Computed values

formula, space group, system, method, remark, result, observed
Y3TaO7, Cmcm, holes, r2SCAN + SOC, -, largest ratio of power factor to scattering time at 300 K with a thermopower of at least 100 μV/K in magnitude 7.0 ×10¹⁰ W/(m K² s), -
Ba2Pt4Ga3Sb, P-4m2, -, DFT-r2SCAN, -, number of electrons in occupied 5p states per Ba atom 5.9; occupied Ba 5p band center relative to the Fermi level -13.25 eV; number of electrons in occupied 5d states per Pt atom 9.1; occupied Pt 5d band center relative to the Fermi level -3.26 eV; number of electrons in occupied 4s states per Ga atom 1.4; occupied Ga 4s band center relative to the Fermi level -6.40 eV, -
wurtz-stannite Cu2ZnSiS4, -, -, LAK, -, formation energy from the elements -0.7 eV/atom, -
BaAgScTe3, P21/m, at T = 300 K, r2SCAN+rVV10, -, "κL ∥ a (within one 100 nm grain) 0.75 W/mK; single-grain lattice thermal conductivity κl (b axis, 100 nm grain) 1.6 W/mK; lattice thermal conductivity κL of an individual 100 nm crystallite along the c axis 0.66 W/mK", -
Cu16NiFe7Sn8Se32, Cm, -, DFT-r2SCAN, -, shear modulus of elasticity 22 GPa; Young modulus 58 GPa, -
CuAu-ordered CuAlS2, -, at p = 6 GPa, DFT-PBEsol, -, volume per atom 17 Å^3/atom, CuAlS2 (I-42d) at ambient pressure: volume = 18.38 Å³/atom (diffraction)
Na2BiAcF8, Pmmm, -, DFT-r2SCAN, -, EFG Vzz (Na) 0.057 ×10²¹ V/m²; EFG asymmetry parameter η at the Na site 0.20; magnitude of the Na quadrupole coupling constant 0.143 MHz; highest NQR transition frequency for Na 0.072 MHz; EFG Vzz (Bi) -5.73 ×10²¹ V/m²; EFG asymmetry parameter η at the Bi site 0.51, -
C22H24Cl2Cu2F2N4O12, P-1, -, r2SCAN+rVV10, -, EFG Vzz (Cu) -5.00 ×10²¹ V/m²; EFG asymmetry parameter η at the Cu site 0.81; magnitude of the Cu quadrupole coupling constant 26.6 MHz; highest NQR transition frequency for Cu 14.7 MHz; EFG Vzz (Cl) 0.49 ×10²¹ V/m²; EFG asymmetry parameter η at the Cl site 0.10, -
PtAuInBi, Pmm2, -, DFT-r2SCAN, -, magnetization M 0.0 Bohr magnetons per atom, -
GaSiAsS, P3m1, at T = 300 K, r2SCAN+rVV10, -, median group speed of heat-carrying modes in the direction of best heat conduction 2.3 km s⁻¹; median lifetime of the phonons responsible for heat conduction along the easiest heat-flow direction 40 ps, -
"amorphous indium-gallium-zinc-oxygen (14.3 at.% In, 14.3 at.% Ga, 14.3 at.% Zn and 57.1 at.% O)", -, "substitutional La impurity at the In site (La_In), mean value for the sites sampled", DFT-HSE06, this method failed its lab check; a learned potential made the glass; the carrier often lies away from the defect, (+1/0) CTL above the VBM 0.57 eV; (+1/0) CTL below the CBM 2.12 eV, -
Ca2Au4Zn3In, P-4m2, -, DFT-r2SCAN, -, Ca 3d projected DOS at the Fermi level (states/eV per Ca atom) 0.49; Au 5d projected DOS at the Fermi level (states/eV per Au atom) 0.069; Zn 3d projected DOS at the Fermi level (states/eV per Zn atom) 0.006; In 5s projected DOS at the Fermi level (states/eV per In atom) 0.063; In 5p projected DOS at the Fermi level (states/eV per In atom) 0.70, -
3R-TaSe2, R3m, at p = 4 GPa, rev-vdW-DF2, -, density of states within about 0.2 eV of the Fermi energy 0.790 states/eV per atom; average Fermi velocity 2.853 10⁵ m/s, -
Mg6PtAu2, P-62m, -, DFT-r2SCAN, -, D(EF) with spin-orbit interaction 0.32 per eV per atom, -
Pt(001) on CaCO3(10−14) (calcite structure), -, -, r2SCAN+rVV10 with HSE06 band edges, -, n-type barrier height 4.59 eV, -
Ti5N, C2/c, -, MACE-MPA-0 (machine-learned potential), -, θD from elastic constants 365.4 K, -
KTlCu4Nb2S8, Pm, "biaxially strained by +2% in the (100) plane, cell otherwise fixed", DFT-r2SCAN, -, average distance from each atom to its closest neighbor 2.432 Å; shortest Nb–neighbor distance in the first coordination shell 2.282 Å; largest Nb–ligand distance in the first coordination shell 2.333 Å, -
Sc5Al2Sn, I4/mcm, -, DFT-r2SCAN, -, ε2 at 0.5 eV excluding the intraband (Drude) term 53; ε2 at 0.75 eV excluding the intraband (Drude) term 43; ε2 at 1 eV excluding the intraband (Drude) term 43; ε2 at 1.25 eV excluding the intraband (Drude) term 33; ε2 at 1.5 eV excluding the intraband (Drude) term 20; ε2 at 2 eV excluding the intraband (Drude) term 12, -
TaIrSi, P21/m, -, DFT-r2SCAN, -, N(EF) 0.32 per eV per atom, -
wurtzite GaN, P63mc, defect pair of a nitrogen vacancy and gallium-site calcium (V_N–Ca_Ga), DFT-HSE06, -, (+2/+1) CTL above the VBM 0.88 eV; (+2/+1) CTL below the CBM 2.31 eV; (+1/0) CTL above the VBM 0.91 eV; (+1/0) CTL below the CBM 2.28 eV, -
FrRbAg2Te2, P-3m1, at p = 4.5 GPa, DFT-PBEsol, -, lowest zone-center optical phonon frequency (negative if imaginary) 50.73 1/cm, -
Cu2ZnSnS3Se, P1, +2% uniaxial strain parallel to [010], DFT-r2SCAN, -, volume per atom 21 Å^3/atom, -
Cs6H5F, C2/m, -, r2SCAN+rVV10, -, electron effective mass mn* (density of states) 1.3 mₑ; Nc at 300 K 3.8e+19 per cm³; energy offset of the second conduction band from the first 0.50 eV; mh* 1.2 mₑ; valence band DOS mass 2.3 mₑ; NV (300 K) 8.9e+19 per cm³, -
davemaoite (CaSiO3), Pm-3m, "calcium-site palladium (Pd_Ca), dopant: Pd, 25%", DFT-HSE06, -, net spin magnetic moment per cell 2 Bohr magnetons; largest local spin magnetic moment μ_spin 1.385 Bohr magnetons, -